Calculated properties

When LaVO3 (Pnma) is measured, the ordered moment is 1.3 μB (for V, roughly, by neutron scattering). GGA-PBEsol predicts that LaVO3 (lanthanum vanadium oxide) [Imma, No. 74] has a density of states within about 0.2 eV of the Fermi level of 0.748 states/eV per atom, a shear modulus (Hill average) of 43.98 GPa, a Young's modulus (Hill average) of 122.4 GPa, a largest spin moment on one atom of 1.087 μB, a Poisson's ratio (Hill average) of 0.392 and a longitudinal speed of sound in a polycrystal of 6.001 km/s. isotropic Eliashberg theory in r²SCAN gives Tb3ReB7 (terbium rhenium boride) [Cmcm, No. 63] a superconducting temperature by isotropic Eliashberg theory of 2.7 K. r²SCAN gives V3SnC [Cmcm] an electrons per atom (filled shells, V 3d) of 3.9, a band centre from the Fermi level (filled shells, V 3d) of -2.09 eV, an electrons per atom (filled shells, Sn 5s) of 1.4, a band centre from the Fermi level (filled shells, Sn 5s) of -8.31 eV, an electrons per atom (filled shells, Sn 5p) of 3.1 and a band centre from the Fermi level (filled shells, Sn 5p) of -3.39 eV. r²SCAN predicts that TiIrCoAl [F-43m] has a lattice constant a of 5.992 Å, a density of 10.07 g/cm³ and a mean distance to the nearest neighbour of 2.595 Å. rev-vdW-DF2 predicts that SnTiSe2S2 [P2/m, No. 10] (2 + 2 superlattice) has a density of states within about 0.4 eV of the Fermi level of 0.316 states/eV per atom. r²SCAN gives Mg3In2Sn6 intermetallic [P-1, No. 2] an electrons per atom (filled shells, In 5s) of 1.5, a band centre from the Fermi level (filled shells, In 5s) of -4.63 eV, an electrons per atom (filled shells, In 5p) of 1.9, a band centre from the Fermi level (filled shells, In 5p) of -3.69 eV, an electrons per atom (filled shells, Sn 5s) of 1.7 and a band centre from the Fermi level (filled shells, Sn 5s) of -6.80 eV. r²SCAN+rVV10 predicts that ZrCoNi2P (zirconium cobalt nickel phosphide) [Pmm2, No. 25] has an energy of formation of -0.73 eV per atom. r²SCAN gives BaHfV2O8 (barium hafnium vanadium oxide) [P-3m1, No. 164] an energy of formation of -3.10 eV per atom. LAK predicts that Al2AuZn3 [R-3m] (on the lattice of Mg2AuZn3) has a density of states within about 0.2 eV of the Fermi level of 0.331 states/eV per atom. r²SCAN+U predicts that CoTeO3 [Pnma, No. 62] has an elastic constant (C44) of 76.0 GPa, an elastic constant (C55) of 42.2 GPa and an elastic constant (C66) of 63.4 GPa. GGA-PBEsol predicts that ScAl4P5 (scandium aluminum phosphide) [I-4, No. 82] has a volume of 21.4 Å³ per atom. r²SCAN + spin-orbit coupling predicts that α-PbO2 [Pbcn] (remark: The undoped crystal's own electrons and holes change the coefficient by 10 μV/K or more up to 10²¹ per cm³ at 300 K, up to 10²¹ at 600 K and up to 10²¹ at 900 K, and the second set's often at heavier doping and lower temperature too. Those values, of which some even have their sign reversed, hang on the overlap, and on giving electrons and holes the same relaxation time. r2SCAN can close a real gap) has a undoped carriers of each sign (300 K) of 2.3e+19 per cm³, a undoped carriers of each sign (600 K) of 6.3e+19 per cm³ and a undoped carriers of each sign (900 K) of 1.1e+20 per cm³.